Computed values

According to AK13, Sn$_{3}$O$_{4}$ [P2$_{1}$/c, no. 14] (+1.5% uniaxial strain along [001], other dimensions held) has a calculated bandgap energy of 2.59 eV. When Sn3O4 (P21/c) is measured, the band gap is 2.61 eV (nanostructure, diffuse reflectance).
At the r²SCAN level, Bi$_{2}$BaRb$_{2}$O$_{7}$ [I4/mmm, no. 139] shows an imaginary part of the dielectric constant due to interband transitions at 3 eV of 1.6 and an imaginary part of the dielectric constant due to interband transitions at 5 eV of 2.1.
At the r²SCAN level, ZnBeSi$_{2}$P$_{4}$ [I$\bar{4}$, no. 82] (at 600 K) shows an a-axis lattice thermal conductivity of a single 100 nm grain of 7.5 W/(m K), a single-grain lattice thermal conductivity κ$_{l}$ (b axis, 100 nm grain) of 7.5 W/(m K) and a c-axis lattice thermal conductivity of a single 100 nm grain of 6.2 W/(m K).
At the r²SCAN level, ZnLu$_{2}$S$_{4}$ [Pnma, no. 62] shows an energy above hull (E$_{hull}$) of 12 meV/atom, an E$_{coh}$ of 5.06 eV/atom and a density of 5.68 g/cc.
According to r²SCAN, the (110) surface of CaO2 [Pna21] (ending in O over O and CaO) has a surface energy per unit area of 0.95 J m-2.
According to HSE06 + spin-orbit coupling, holes in Cd2ZnO3 [Imm2] has a thermopower at 900 K for a doping level of 1e+18 cm⁻³ of 798 μV/K, a thermopower at 900 K for a doping level of 1e+19 cm⁻³ of 611 μV/K, a thermopower at 900 K for a doping level of 1e+20 cm⁻³ of 414 μV/K and a thermopower at 900 K for a doping level of 1e+21 cm⁻³ of 222 μV/K.
According to r²SCAN, BiInTi$_{6}$ [Amm2, no. 38] has a nearest-neighbour Ti–Ti distance of 2.73 angstrom, a minimum titanium–indium bond distance d$_{min}$ of 2.89 angstrom and a minimum titanium–bismuth bond distance d$_{min}$ of 2.91 angstrom.
According to HSE, Zr on Sc's site in Sc2(CN2)3 [R-3c] (remark: further charges may be stable) has a (+1/-1) defect level above the top of the valence band of 3.80 eV, a (+1/-1) defect level below the bottom of the conduction band of 0.86 eV, a (-1/-2) defect level above the top of the valence band of 4.50 eV and a (-1/-2) defect level below the bottom of the conduction band of 0.16 eV.
At the r²SCAN + spin-orbit coupling level, electron transport in ordered GeTe$_{0.8}$Se$_{0.2}$ [C2/m, no. 12] (remark: The undoped crystal's own electrons and holes change the coefficient by 10 μV/K or more up to 10¹⁸ per cm³ at 300 K, up to 10¹⁹ at 600 K and up to 10²⁰ at 900 K, and the second set's often at heavier doping and lower temperature too. Those values, of which some even have their sign reversed, hang on the gap, and on giving electrons and holes the same relaxation time. r2SCAN usually makes a gap too narrow. HSE06 gives these bands a gap of 0.28 eV) shows a thermopower at 300 K for a doping level of 1e+20 cm⁻³ of -124 μV/K and a thermopower at 300 K for a doping level of 1e+21 cm⁻³ of -56 μV/K.
At the vdW-DF2 level, As$_{7}$P [P1, no. 1] shows a ΔH$_{f}$ of 0.03 eV/atom.
According to GGA-PBEsol, a substitutional niobium impurity at the uranium site in ReUB$_{4}$ [Cmmm, no. 65] (1 in 4) has a ΔE$_{sub}$ of 1.29 eV.
At the r²SCAN level, ordered Ag$_{2}$In$_{0.5}$Ga$_{0.5}$ [C2/m, no. 12] shows an atomic volume of 18.6 Å³/atom.